AuCrF3 [P4mm] by r²SCAN+U → density 6.91 g/cm³, energy above competing phases 72 meV/atom, states at Fermi level 0.06 per eV per atom
FrRb2At3 [P-3m1] by r²SCAN+rVV10 → nearest neighbours (Rb–At) 3.75 Å, nearest neighbours (Fr–At) 3.96 Å
Ba2NbVS6 [C2/m] by DFT-r2SCAN → energy of formation -1.69 eV/atom
CaInAlS4 (110) surface [Cmcm], InAl-terminated, with S beneath by DFT-r2SCAN → surface energy 0.52 J/m2
Sc3HfAs4 [Cmmm] by DFT-r2SCAN (remark: metallic, and in good metals electrons carry most of the heat) → bulk over shear modulus 1.47, longitudinal sound speed 5.55 km/s, transverse sound speed 3.32 km/s, mean sound speed 3.67 km/s, Debye temperature 401 K, minimum lattice thermal conductivity 0.91 W/(m K)
PrTaO4 [P21/c] by DFT-r2SCAN → hydrostatic bulk modulus 146 GPa
YVSe2S2 [P-1] by r²SCAN+rVV10 → elastic constant (C24) 0.0 GPa, elastic constant (C25) -1.5 GPa, elastic constant (C26) -6.0 GPa, elastic constant (C34) 1.1 GPa, elastic constant (C35) 1.8 GPa, elastic constant (C36) 0.3 GPa
NaTiVS4 [Cm] by DFT-r2SCAN → electrons per atom (filled shells, Ti 3d) 2.6, electrons per atom (filled shells, V 3d) 3.7, band centre from the valence band top (filled shells, V 3d) -2.02 eV, electrons per atom (filled shells, S 3p) 4.7, band centre from the valence band top (filled shells, S 3p) -3.09 eV
CrCo4Al3 [P4/mmm] by RPA@PBEsol (remark: doubtful: it includes the strain energy of another functional's geometry) → energy of formation -0.32 eV/atom
AgNbN2 [R-3m] by r²SCAN+rVV10 → net moment 0.00 μB/atom
V8Ni [I4/mmm] by DFT-r2SCAN → shear modulus 58.2 GPa, Young's modulus 159 GPa, Poisson ratio 0.37, density 6.68 g/cm³, hydrostatic bulk modulus 200 GPa, universal anisotropy index 0.32
pyrochlore Y2Ge2O7 [Fd-3m], conduction electrons by HSE06 + spin-orbit coupling → Seebeck coefficient at 900 K (doping 1e+18 per cm³) -496 μV/K, Seebeck coefficient at 900 K (doping 1e+19 per cm³) -301 μV/K, Seebeck coefficient at 900 K (doping 1e+20 per cm³) -127 μV/K
La3RuN [Pnma] by DFT-r2SCAN → absorption of a small sphere in water (400 to 700 nm) 15 μm²/μm³, absorption of a small sphere in water (700 to 1350 nm) 6.3 μm²/μm³
VPO5 [Pmmn], ISPIN = 1 by DFT-r2SCAN → calculated band gap 1.52 eV
Zr4Ni [C2/m] by DFT-r2SCAN → volume 20.4 Å³/atom
SrAg2GeS4 [I-42m] by DD-RSH-CAM with spin-orbit coupling → calculated band gap 1.92 eV; vs measured: band gap = 1.73 eV (tetragonal Ag2BaGeS4 type, powder, diffuse reflectance)